## Cs3MnBr5 in I4/mcm
r2SCAN+U+rVV10 results
remark: the magnetic order is undecided
maximum local moment m_max: 4.40 μB
magnetization: 0.17 T
E(lowest non-FM order) − E(FM): 0.0 meV per magnetic atom

## intermetallic TiMo2 in I4/mmm
anisotropic Eliashberg theory in PBEsol results
critical temperature within the anisotropic Migdal–Eliashberg formalism: 0.0 K

## ReCl2 (rhenium chloride) in R-3m
r²SCAN results
ρ_calc: 8.00 g/cm³
E_compound − E_competing phases: 1277 meV per atom
cohesive energy of the solid: 2.89 eV atom⁻¹
density of states at the Fermi level: 0.44 per eV per atom

## gamma-lithium aluminate, neutral Al vacancy, supercell of 32 atoms
PBE0@PBE results
computed largest gap near E_F: 4.075 eV
computed highest occupied to lowest unoccupied eigenvalue gap: 1.908 eV
total spin moment m_s of the cell: 3 μB
highest spin moment of any atom: 0.371 μB

## Cr4FeB3 (chromium iron boride) in I4/mcm
r²SCAN results
total magnetic moment per atom: 0.00 Bohr magnetons per atom

## LaBiOS2 in P4/nmm
r2SCAN+rVV10, averaged at 300 K results
average hole effective mass: 0.24 mₑ

## Nb2AuCuSi4 (niobium gold copper silicide) in P-4m2
PBEsol results
heat of formation: -0.46 eV atom⁻¹

## Na3ScIn2S6 (sodium scandium indium sulfide) in C2/m
LDA (VWN) results
remark: doubtful
harmonic mean of the directional hole effective masses: 1.058 mₑ

## NaGaTe2 (sodium gallium telluride) in I4/mcm
r2SCAN+rVV10 results
ρ_calc: 5.10 g/cm³
E_compound − E_competing phases: -3 meV per atom
cohesive energy of the solid: 3.00 eV atom⁻¹

## intermetallic Ce2CoIn8 in P4/mmm
r²SCAN results
ρ_calc: 7.87 g/cm³
E_compound − E_competing phases: -9 meV per atom
cohesive energy of the solid: 3.31 eV atom⁻¹
density of states at the Fermi level: 0.51 per eV per atom

## Ca2BiI (calcium bismuth iodide) in I4_1/amd
HSE06 results
computed band gap: 1.62 eV

## Ga2NP in P3m1, -3% biaxial strain in the (0001) plane
PBE results
cell volume per atom: 15.4 Å³/atom

## Ni2MnO4 (nickel manganese oxide) in Cmmm
r²SCAN results
ρ_calc: 5.60 g/cm³
E_compound − E_competing phases: 37 meV per atom
cohesive energy of the solid: 4.96 eV atom⁻¹

## intermetallic Li2Ti3CuBi3 in P6_3/mcm
r2SCAN+rVV10 results
ρ_calc: 8.19 g/cm³
E_compound − E_competing phases: 74 meV per atom
cohesive energy of the solid: 3.58 eV atom⁻¹
density of states at the Fermi level: 0.48 per eV per atom

## Au3Cl3F4 in P-1
r2SCAN+rVV10 results
total magnetic moment per atom: 0.00 Bohr magnetons per atom

## chalcopyrite In0.5Ga0.5P
HSE06 results
computed band gap: 2.04 eV
experimental value: In0.5Ga0.5P (alloy, F-43m): band gap 1.9 eV (298 K, direct, random alloy (disordered Ga/In))

## SnGeO4 in I-4m2, (100) surface, 5.8 Å film
r²SCAN results
γ_surf: 0.99 J/m2

## NaCuS in Fddd
r²SCAN results
cell volume per atom: 20.6 Å³/atom

## ordered ZnSe0.5Te0.5 in P-4m2
PBEsol results
compression modulus: 57 GPa

## intermetallic PtAg3 in Pmmm
EAM (force field) results
lowest optical phonon frequency at Γ (imaginary shown as negative): 74.45 cm⁻¹

## orthorhombic BiSbSe3, H interstitial
the study of a defect (r2SCAN+rVV10, against HSE06's band edges) results
defect formation energy E_f (E_F at midgap, most favorable chemical potentials): 0.94 eV

## VMo2N3 (vanadium molybdenum nitride) in P-6m2
r²SCAN results
compression modulus: 367 GPa

## TiW2 in I4/mmm
PBEsol results
elastic stiffness c13: 166.8 GPa
elastic stiffness c33: 343.4 GPa
elastic stiffness c44: 49.60 GPa
Drude plasma energy ħω_p averaged over directions: 6.401 eV
bare in-plane plasma frequency ω_p,ab: 7.127 eV
ω_p ∥ c: 4.618 eV

## ordered BaMg1.5Cd0.5Sb2 in C222
r2SCAN+rVV10 results
heat of formation: -0.85 eV atom⁻¹

## delafossite copper aluminum oxide in R-3m
r²SCAN results
Voigt–Reuss–Hill shear modulus: 89.56 GPa
Hill-averaged Young's modulus: 232.2 GPa
elastic stiffness c11: 323.8 GPa
elastic stiffness c12: 81.43 GPa
elastic stiffness c13: 90.57 GPa

## α-quartz germanium dioxide
r²SCAN results
ρ_calc: 4.26 g/cm³
cohesive energy of the solid: 4.95 eV atom⁻¹
experimental value: density 4.28 g/cm³ (hexagonal quartz-like), cohesive energy 4.9094 eV per atom (hexagonal, 0 K)

## ordered Mg0.5Zn0.5O in P-4m2, ε_biax = +0.8% in the (100) plane
PBEsol results
cell parameter along the c axis: 4.517 Å
ρ_calc: 4.240 g/cm³
average distance from each atom to its closest neighbor: 1.974 Å
distance from zinc to the closest atom in its first coordination shell: 1.983 Å
distance from Zn to its farthest first-shell neighbor: 1.986 Å
out-of-plane strain ε_⊥ for the (100) orientation: -0.780 %

## cesium silver bismuth bromide double perovskite
HSEsol results
cell volume per atom: 35.1 Å³/atom

## SiO2: α-quartz with 3 C and 1 H added, and 3 Si removed, in charge state +1, structure e89254
r²SCAN results
ΔE vs. initial structure: -0.38 eV

## TcMn6Ir6 in Cmcm
r²SCAN results
ρ_calc: 14.41 g/cm³
E_compound − E_competing phases: 128 meV per atom
cohesive energy of the solid: 5.58 eV atom⁻¹
density of states at the Fermi level: 0.56 per eV per atom

## SbSeI (antimony selenoiodide) in Pnma
a calculation of effective masses (r2SCAN on HSE06+D3's structure, without spin-orbit coupling) results
m_h* along the lightest direction: 0.75 mₑ
effective hole mass m_h* along the direction of largest mass: 1.22 mₑ
vertical energy spacing from the valence band edge to the next band below: 0.08 eV
minimum energy separation to the next conduction band for states near the CBM: 0.00 eV
minimum splitting between the top two valence bands near the VBM: 0.00 eV
r2SCAN mean effective mass m* of the heavier carrier type: 0.94 mₑ

## cubic Laves phase LaRh2
PBE results
cell volume per atom: 19.1 Å³/atom
experimental value: volume 18.49 Å³/atom (diffraction)